{"formula": "BaSbTe₂F", "sg": "P4/nmm", "xc": "r2SCAN + spin-orbit coupling", "r2SCAN gap with the coupling [eV]": 0.05}
{"formula": "Co₃W", "sg": "P6̄m2", "xc": "DFT (r2SCAN)", "states at Fermi level with spin-orbit coupling [per eV per atom]": 0.95, "cohesive energy with spin-orbit coupling [eV/atom]": 5.06}
{"formula": "Na2B12I12", "sg": "P-1", "xc": "r2SCAN+rVV10", "energy above hull [meV/atom]": 0.0, "cohesive energy [eV/atom]": 4.07, "density [g/cm³]": 3.96, "formation energy with spin-orbit coupling [eV/atom]": -0.395}
{"formula": "AuRbBr₃", "sg": "C2/m", "case": "hole carriers", "xc": "HSE06 + spin-orbit coupling", "Seebeck coefficient at 600 K (doping 1e+18 per cm³) [μV/K]": 581, "Seebeck coefficient at 600 K (doping 1e+19 per cm³) [μV/K]": 388, "Seebeck coefficient at 600 K (doping 1e+20 per cm³) [μV/K]": 207, "Seebeck coefficient at 600 K (doping 1e+21 per cm³) [μV/K]": 65}
{"formula": "LaBC", "sg": "P2₁2₁2₁", "xc": "DFT (r2SCAN)", "electrons per atom (filled shells, La 5d)": 1.8, "band centre from the Fermi level (filled shells, La 5d) [eV]": -2.98, "electrons per atom (filled shells, La 4f)": 0.2, "band centre from the Fermi level (filled shells, La 4f) [eV]": -2.20, "electrons per atom (filled shells, B 2p)": 2.3, "electrons per atom (filled shells, C 2p)": 3.3}
{"formula": "HgTi", "sg": "Pmma", "xc": "MACE-MPA-0 (machine-learned potential)", "lowest optical phonon at the zone centre (negative if imaginary) [cm⁻¹]": 65.24}
{"formula": "NbB₂", "sg": "I4₁/amd", "measured": "NbB2 (P6/mmm): Young's modulus = 630 GPa; NbB2 (hexagonal, P6/mmm): density = 7000 kg/m³", "xc": "DFT (r2SCAN)", "shear modulus [GPa]": 212, "Young's modulus [GPa]": 514, "Poisson ratio": 0.21, "density [g/cm³]": 6.88, "hydrostatic bulk modulus [GPa]": 300, "universal anisotropy index": 0.08}
{"formula": "In0.75Ga0.25P/AlAs on In0.25Al0.75As(001)", "xc": "HSE06 + spin-orbit coupling", "electron barrier from the first layer into the second [eV]": 0.247, "hole barrier from the first layer into the second [eV]": 0.00915, "calculated first layer's gap [eV]": 1.57, "calculated second layer's gap [eV]": 1.82}
{"formula": "RuMnZnO₆", "sg": "P4₂nm", "xc": "r2SCAN+U", "largest spin moment within a sphere [μB]": 2.57, "best other order less best altermagnet [meV per magnetic atom]": -19}
{"formula": "Rb₃ClF₂", "sg": "Immm", "xc": "r2SCAN+rVV10", "hole mass (along a) [m_e]": 1.1, "hole mass (along b) [m_e]": 11}
{"formula": "wurtz-stannite ZnAg₂SiS₄", "case": "antisite zinc on the silicon sublattice (Zn_{Si}), under the most favorable growth conditions for the defect", "xc": "r2SCAN with HSE06 band edges", "formation energy with Fermi level in mid gap [eV]": 0.92}
{"formula": "TiZr₂Se₆", "sg": "C2/m", "case": "mobile electrons", "xc": "r2SCAN + spin-orbit coupling", "remark": "The undoped crystal's own electrons and holes change the coefficient by 10 μV/K or more up to 10¹⁹ per cm³ at 300 K, up to 10²⁰ at 600 K and up to 10²⁰ at 900 K, and the second set's often at heavier doping and lower temperature too. Those values, of which some even have their sign reversed, hang on the gap, and on giving electrons and holes the same relaxation time. r2SCAN usually makes a gap too narrow. HSE06 gives these bands a gap of 0.47 eV", "highest power factor over relaxation time (300 K) [×10¹⁰ W/(m K² s)]": 20, "highest power factor over relaxation time (600 K) [×10¹⁰ W/(m K² s)]": 43, "highest power factor over relaxation time (900 K) [×10¹⁰ W/(m K² s)]": 54}
{"formula": "Li2C2", "sg": "Immm", "measured": "highest zone-centre phonon = 1872 cm⁻¹ (powder, Raman at room temperature)", "xc": "DFT (r2SCAN)", "remark": "without LO-TO splitting", "highest zone-center phonon frequency [cm-1]": 1930}
{"formula": "Al₂Si₂O₇", "sg": "C2/m", "case": "titanium-for-aluminum substitution (Ti_{Al})", "xc": "r2SCAN with HSE06 band edges", "remark": "The perfect crystal gains by a distortion that a defect or a carrier set off in another calculation, so it is probably unstable at 0 K, and these numbers are for the undistorted form; Its formation energy is below zero at every Fermi level, so either the crystal takes up this defect in bulk, or a competing phase that would limit it isn't listed", "transition level above valence band (+1/0) [eV]": 3.18, "transition level below conduction band (+1/0) [eV]": 4.12, "transition level above valence band (0/-1) [eV]": 5.74, "transition level below conduction band (0/-1) [eV]": 1.55, "transition level above valence band (-1/-3) [eV]": 6.79, "transition level below conduction band (-1/-3) [eV]": 0.50}
{"formula": "ZnPb4Se2Te3", "sg": "C2/m", "case": "on the lattice of ZnHg4Se2Te3", "xc": "OFR2", "density of states within about 0.2 eV of the Fermi level [states/eV per atom]": 0.049}
{"formula": "SnHgAg₂S₄", "sg": "I4̄2m", "xc": "r2SCAN+rVV10", "electron density of states mass [m_e]": 0.076, "effective density of conduction states at 300 K [per cm³]": 5.3e+17, "distance to the next conduction band [eV]": 2.56, "hole mass [m_e]": 0.77, "hole density of states mass [m_e]": 1.5, "effective density of valence states at 300 K [per cm³]": 4.7e+19}
{"formula": "La3Ga5SiO14", "sg": "P3", "case": "holes", "xc": "HSE06 + spin-orbit coupling", "remark": "The holes are so heavy that they may hop rather than move in bands, which the calculation assumes", "Seebeck coefficient at 600 K (doping 1e+18 per cm³) [μV/K]": 813, "Seebeck coefficient at 600 K (doping 1e+19 per cm³) [μV/K]": 615, "Seebeck coefficient at 600 K (doping 1e+20 per cm³) [μV/K]": 416, "Seebeck coefficient at 600 K (doping 1e+21 per cm³) [μV/K]": 218}
{"formula": "Mn₂Ti₃Ge₃", "sg": "P6₃/mcm", "xc": "DFT (r2SCAN)", "mean Bader basin volume (Ti) [Å³]": 12.3, "mean Bader basin volume (Mn) [Å³]": 11.9, "mean Bader basin volume (Ge) [Å³]": 20.3}
{"formula": "GaS₀.₇₅Se₀.₂₅", "sg": "P6₃/mmc", "case": "random-alloy phase", "xc": "r2SCAN+rVV10", "volume [Å³/atom]": 22.4}
{"formula": "Ga₃In₂NiY₃", "sg": "P6̄2m", "xc": "DFT (r2SCAN)", "electrons per atom (filled shells, In 5p)": 2.3, "band centre from the Fermi level (filled shells, In 5p) [eV]": -2.42, "electrons per atom (filled shells, Ga 4s)": 1.1, "band centre from the Fermi level (filled shells, Ga 4s) [eV]": -6.72, "electrons per atom (filled shells, Ga 4p)": 2.3, "band centre from the Fermi level (filled shells, Ga 4p) [eV]": -3.10}
{"formula": "hexagonal TbO₃H₃", "case": "(213̄0) face", "xc": "DFT (r2SCAN)", "surface energy [J/m2]": 0.44}
{"formula": "TaBaS₃", "sg": "P6₃/mmc", "xc": "DFT (r2SCAN)", "states at the Fermi level per eV per atom of its element (Ba 5d)": 0.14, "states at the Fermi level per eV per atom of its element (Ta 5d)": 0.66, "states at the Fermi level per eV per atom of its element (S 3p)": 0.094}
{"formula": "Al₂Y₆C", "case": "thin film exposing the (111) face, thickness t ≈ 11 Å (ordered-cell indices), In substitution at the outermost Al sites", "xc": "DFT (PBEsol)", "mean distance to the nearest neighbour [Å]": 2.586, "height between the outermost atoms [Å]": 8.418, "distance from a replaced site to the nearest atom of the rest of the film [Å]": 3.293}
{"formula": "Ca₂Cs₂H₂Cl₃F", "sg": "Cmcm", "xc": "DFT (PBEsol)", "volume [Å³/atom]": 24.8}
{"formula": "2H delafossite InCuO₂", "case": "indium self-interstitial (Inᵢ)", "xc": "r2SCAN with HSE06 band edges", "remark": "further charges may be stable", "transition level above valence band (+2/+1) [eV]": 0.46, "transition level below conduction band (+2/+1) [eV]": 1.22}
{"formula": "BiMg₂NaSe", "sg": "P2₁/c", "case": "(100) face", "xc": "r2SCAN+rVV10", "surface ionization energy [eV]": 3.38}
{"formula": "Co₇Ti₄Ge₄", "sg": "P4̄3m", "xc": "DFT (r2SCAN)", "shear modulus [GPa]": 95, "Young's modulus [GPa]": 243}
{"formula": "Al₂SrS₄", "sg": "Fddd", "xc": "DFT (r2SCAN)", "gap slope with pressure [meV/GPa]": -46.9, "calculated gap slope with log volume [eV]": 2.00, "calculated least direct gap slope with log volume [eV]": 1.69, "hydrostatic bulk modulus [GPa]": 42.6}
{"formula": "NpNiBaO₆", "sg": "C2", "xc": "r2SCAN+U", "formation energy [eV/atom]": -2.26}
{"formula": "TiPt5Ga", "sg": "P4/mmm", "xc": "DFT (r2SCAN)", "resistivity times mean free path along worst axis [×10⁻¹⁶ Ω m²]": 33.5}
{"formula": "GaZn₂Ir₄Ge", "sg": "P4/mmm", "xc": "DFT (r2SCAN)", "mean interband ε2 from 800 to 2500 nm": 17}
{"formula": "LaHTeSe", "sg": "Pm", "xc": "HSE06+D3", "lowest optical phonon at the zone centre (negative if imaginary) [cm⁻¹]": 48.36}